rubidium niobate (RbNbO$_3$) (P4mm, No. 99), C$_{\mathrm{O}}$ center, Wyckoff position 2c at (0.5, 0, 0.6)
functional: r2SCAN with HSE06 band edges
(+4/+3) defect level above the top of the valence band: 1.92 eV
(+4/+3) defect level below the bottom of the conduction band: 1.14 eV
(−1/−2) defect level above the top of the valence band: 2.53 eV
(−1/−2) defect level below the bottom of the conduction band: 0.53 eV

orthorhombic yttrium cobaltite
functional: r2SCAN+U
maximum polar LO phonon wavenumber: 693 cm^-1

zincite (zinc oxide), Sb$_{\mathrm{Zn}}$ center
functional: HSE06 hybrid DFT
remark: further charges may be stable
zero-phonon line for hole capture in charge state +1: 1.37 eV
Franck-Condon shift d$_{FC}$ for capture of a hole by a center of charge +1: 0.84 eV
mean phonon energy ħω for hole capture at q = +1: 58 meV
Huang–Rhys factor (lower bound) for hole capture in the +1 charge state: 14.7
classical barrier for nonradiative hole capture in charge state +1: 0.08 eV

Ru2IrCo4 (R3m)
functional: optPBE-vdW
average DOS within approximately ±0.2 eV of the Fermi level: 1.317 states/eV per atom
spin polarization around the Fermi energy: -25.11 %
highest spin moment of any atom: 1.514 μ_B

SrCaAs$_2$ (P$\bar{6}$2m, No. 189)
functional: r2SCAN+rVV10
electron DOS effective mass: 2.1 m_0
300 K effective density of conduction-band states N$_C$: 7.6e+19 cm^-3
E$_{CB2}$ − E$_{CB1}$: 0.00 eV
hole mass: 0.58 m_0
hole DOS effective mass: 0.91 m_0
effective density of states for holes at T = 300 K: 2.2e+19 cm^-3

CaGa$_2$P$_2$ (P6$_3$/mmc, No. 194)
functional: PBEsol, with HSE06's band energies
τ$_m$ (holes): 79 fs
c-axis hole mobility (tetragonal, trigonal or hexagonal crystal): 1200 cm²/Vs
mobility of holes along the most favourable axis, computed using full matrix elements: 1200 cm²/Vs
magnitude of the Seebeck coefficient at a hole concentration of 10¹⁸ cm⁻³ in that model: 270 uV/K
HSE06 valence-band density-of-states mass: 0.25 m_0
μ$_n$ in the basal plane of a hexagonal, trigonal or tetragonal structure: 250 cm²/Vs

MgAl$_{10}$O$_{16}$ (R3m, No. 160), temperature: 300 K
functional: r2SCAN meta-GGA
lattice thermal conductivity along the a axis within a single 100 nm grain: 15 W/m·K
κ$_L$ along b in a single 100 nm grain: 15 W/m·K
single-grain lattice thermal conductivity κ$_l$ (c axis, 100 nm grain): 9.7 W/m·K

rhombohedral FeBO$_3$ (10$\bar{1}$4) covered by face-centered cubic Al (100)
functional: r2SCAN+rVV10 with HSE06 band edges
remark: this method failed a lab check: a barrier's change between two metals on one substrate
φ$_{Bn}$: 1.01 eV
φ$_{Bp}$: 2.72 eV

La$_5$Cu$_2$Sb (I4/mcm, No. 140)
functional: r2SCAN meta-GGA
La-5d N(E$_F$) per eV per La atom: 1.12
La-4f N(E$_F$) per eV per La atom: 0.11
Cu-3d N(E$_F$) per eV per Cu atom: 0.13
Sb-5s N(E$_F$) per eV per Sb atom: 0.029
Sb-5p N(E$_F$) per eV per Sb atom: 0.16

Se2Te (C2)
functional: M06-SX
theoretical band gap E$_g$: 1.6 eV

Heusler Ru$_2$MnSi
functional: BEEF-vdW
a-axis length: 5.925 Å
measured: a = 5.887 Å (powder)

CuInTiS$_3$ (P2$_1$/m, No. 11)
functional: r2SCAN meta-GGA
ratio of bulk modulus to shear modulus: 1.72
longitudinal sound velocity v$_L$: 3.93 km s⁻¹
speed of sound (transverse waves): 2.25 km s⁻¹
average elastic wave velocity v$_m$: 2.50 km s⁻¹
Debye temperature θ$_D$: 273 K
lower limit of lattice thermal conductivity: 0.63 W/m·K

Mn$_2$Au$_3$ (I4/mmm, No. 139), +3% equibiaxial strain in (001), other strain components zero
functional: PBEsol+DMFT
largest persistent d-electron local moment in the paramagnet: 3.915 μ_B
maximum short-time (τ = 0) d-shell moment: 3.997 μ_B

MgIrO$_4$ (Pnc2, No. 30), temperature: 300 K
functional: r2SCAN meta-GGA
lattice component of thermal conductivity (κ$_l$): 22 W/m·K
κ$_L$ (isotopically pure): 22 W/m·K
lattice thermal conductivity at a crystallite size of 100 nm: 12 W/m·K
lattice component of thermal diffusivity: 7.7 mm²/s
volumetric specific heat at constant volume: 2.84 MJ/(m³ K)
heat-capacity-weighted anharmonic linewidth (% of frequency): 0.87

TlWBr$_6$ (C2/c, No. 15)
functional: r2SCAN+U+rVV10
⟨V$_{Bader}$⟩(Tl): 28.7 Å³
⟨V$_{Bader}$⟩(W): 13.3 Å³
⟨V$_{Bader}$⟩(Br): 35.1 Å³

LaYIr2B2N2 (P4mm)
functional: r2SCAN meta-GGA
reflectivity for light of wavelength 450 nm: 36 %
reflectivity for light of wavelength 550 nm: 33 %
reflectivity for light of wavelength 633 nm: 39 %
reflectivity for light of wavelength 650 nm: 40 %

Tl$_2$Cu$_3$PdF$_{12}$ (C2, No. 5)
functional: r2SCAN+U
abs(m$_{spin}$) on Cu (SOC): 0.80 μ_B

Ta$_2$MoCo (Fm$\bar{3}$m, No. 225)
functional: r2SCAN meta-GGA
μ_0M_s: 0.19 T
spin polarization at the Fermi level: 57 %

SrMg3SiN4 (I41/a), Sr on Mg's site, site 16f at 0.03 0.4 0.06, in the growth that favours it most
functional: r2SCAN with HSE06 band edges
ΔH$_f$ (E$_F$ = E$_{VBM}$ + E$_g$/2): 1.47 eV

PdIrSe$_4$ (P2/m, No. 10)
functional: r2SCAN+rVV10
absorptive part of the interband relative permittivity at 0.5 eV: 30
absorptive part of the interband relative permittivity at 0.75 eV: 37
absorptive part of the interband relative permittivity at 1 eV: 40
absorptive part of the interband relative permittivity at 1.25 eV: 27
absorptive part of the interband relative permittivity at 1.5 eV: 22
absorptive part of the interband relative permittivity at 2 eV: 22

Zn2SiO4 (I-42d), Al on Si's site, in the growth that favours it most
functional: r2SCAN with HSE06 band edges
remark: further charges may be stable
formation energy at the VBM for charge state +1: 2.86 eV
formation energy at the VBM for charge state 0: 2.21 eV
formation energy at the VBM for charge state -1: 3.85 eV

Bi2ZnNiO6 (P21/c)
functional: HSE06 hybrid DFT
theoretical band gap E$_g$: 0.7 eV

Sr2CaTi3Pd6Sb6 (P3m1), (10-13) surface
functional: r2SCAN meta-GGA
γ$_{surf}$: 1.0 J/m2

CaZn$_3$Se$_3$Te (R3m, No. 160)
functional: r2SCAN meta-GGA
volume per atom: 27 Å^3/atom

MnCu$_3$In$_4$ (I4/mmm, No. 139)
functional: r2SCAN meta-GGA
remark: doubtful
average DOS within approximately ±0.4 eV of the Fermi level: 0.304 states/eV per atom
spin polarization around the Fermi energy: 5.43 %
highest Γ-point phonon frequency of the simulation cell: 209.0 cm^-1
highest spin moment of any atom: 3.493 μ_B

Ta3Ru4Cu (Pmmm)
functional: r2SCAN meta-GGA
theoretical band gap E$_g$: 0.0 eV

Tl$_2$CuHgBr$_5$ (Cmc2$_1$, No. 36)
functional: r2SCAN+rVV10
energy above the hull (EAH): 21 meV atom⁻¹
cohesion energy: 2.57 eV/atom
ρ: 6.77 g/cc
energy of formation including the spin-orbit interaction: -0.637 eV/atom

Sr3Ag2 (R-3), (0001) surface, ending in half a plane of Sr over 3 Sr
functional: r2SCAN meta-GGA
outward relaxation of surface Sr atoms relative to the slab center: 0.12 Å

β-tantalum oxynitride, n-type carriers
functional: HSE06 + SOC
maximum PF/τ at 300 K: 5.5 ×10¹⁰ W/(m K² s)
maximum PF/τ at 600 K: 18 ×10¹⁰ W/(m K² s)
maximum PF/τ at 900 K: 34 ×10¹⁰ W/(m K² s)

Lu2SnSe (R-3m)
functional: DFT (PBEsol)
bulk modulus B$_0$: 67 GPa

GdAu$_2$Si$_2$ (I4/mmm, No. 139), (101) facet, half a layer of Gd termination above Au
functional: r2SCAN meta-GGA
workfunction: 3.4 eV

tetragonal AlGaAs$_2$ (100) [zincblende (110)]/orthorhombic CsS (011) heterojunction
functional: r2SCAN+rVV10 with HSE06 band edges
valence band offset (AlGaAs$_2$ relative to CsS): 0.232 eV
conduction band offset (AlGaAs$_2$ relative to CsS): -0.721 eV